C6H4BrClO (space group P21/c) | r²SCAN+rVV10 | cell volume per atom: 12.6 Å³/atom; vs experimental value: volume = 13.05 Å³/atom (150 K, diffraction)
Rb3I2Br (space group P-3m1) | r²SCAN+rVV10 | cell volume per atom: 45.6 Å³/atom
YbPt2As2 (space group Fmmm) | GGA-PBEsol | cell volume per atom: 18.8 Å³/atom
V4C2PS (space group P-6m2) | r²SCAN | cell volume per atom: 11.1 Å³/atom
CuSi (space group Pm-3m) | PET-OMAD-S (machine-learned potential) | cell volume per atom: 12.9 Å³/atom
TaWMo6 (space group P4/mmm) | r²SCAN | cell volume per atom: 15.9 Å³/atom
Pb4S2SeTe (space group I-4m2), pressurized to 1 GPa | GGA-PBEsol | cell volume per atom: 27.9 Å³/atom
SnGeSi4 (space group I-4m2) | GAM | cell volume per atom: 23.0 Å³/atom
Bi3Rh3O11 (space group Pn-3) | r²SCAN | cell volume per atom: 11.9 Å³/atom
NiWO4 (space group P-1) | HISS (remark: not the ground state) | cell volume per atom: 10.6 Å³/atom; vs experimental value: NiWO4 (P2/c): volume = 10.65 Å³/atom (diffraction)
Cu3VS2Te2 (space group Cmm2) | PET-MAD-S 1.6 (machine-learned potential) | cell volume per atom: 22.5 Å³/atom
stannite-type Cu2ZnGeTe4 | MACE-MPA-0 (machine-learned potential) | cell volume per atom: 28.4 Å³/atom
NbW2Mo3 (space group Imma) | r²SCAN | cell volume per atom: 16.1 Å³/atom
HgSc4Sb4S (space group R3m) | r²SCAN | cell volume per atom: 33.9 Å³/atom
Ca3MgS4 (space group P4/mmm) | r²SCAN | cell volume per atom: 21.9 Å³/atom
BaGaSi (space group P-6m2) | MS-B86bl | cell volume per atom: 27.0 Å³/atom
Ni6Cu5Zn (space group Immm) | r²SCAN | cell volume per atom: 11.0 Å³/atom
SnSe (space group P63mc) | LDA | cell volume per atom: 27.0 Å³/atom; vs experimental value: SnSe (Fm-3m): volume = 27.27 Å³/atom (diffraction)
Zr2TiN4 (space group Pnma) | HSE | cell volume per atom: 11.5 Å³/atom
Ta6NiPt3 (space group Amm2) | optB88-vdW | cell volume per atom: 16.8 Å³/atom
Ba6MgGa2 (space group Immm) | r²SCAN | cell volume per atom: 46.4 Å³/atom
Ru3Al2Si (space group Cmmm) | r²SCAN | cell volume per atom: 12.9 Å³/atom
MoRuZn (space group I4mm) | r²SCAN | cell volume per atom: 14.2 Å³/atom
ZnCrTiSe3S (space group Cm) | r²SCAN+rVV10 | cell volume per atom: 20.2 Å³/atom
YTi2 (space group Cmcm) | r²SCAN | cell volume per atom: 22.6 Å³/atom
Cd5SSeTe3 (space group Cm), under biaxial strain of +4.5% in the (001) plane | HSE | cell volume per atom: 32.6 Å³/atom
Hf2ZrMoO (space group P4/mmm) | r²SCAN | cell volume per atom: 16.7 Å³/atom
CsCl-type RhIn, under biaxial strain of -0.5% in the (110) plane | OFR2 | cell volume per atom: 16.2 Å³/atom; vs experimental value: unstrained RhIn (Pm-3m): volume = 16.32 Å³/atom (diffraction)
MgZr4Pd5 (space group P4/mmm) | r²SCAN | cell volume per atom: 18.1 Å³/atom
NaTi5Se8 (space group C2/m) | r²SCAN | cell volume per atom: 21.4 Å³/atom
Y2Co2CIn2 (space group C2/m) | r²SCAN | cell volume per atom: 18.7 Å³/atom
Sr3CaMg4 (space group P4/mmm) | r²SCAN | cell volume per atom: 35.5 Å³/atom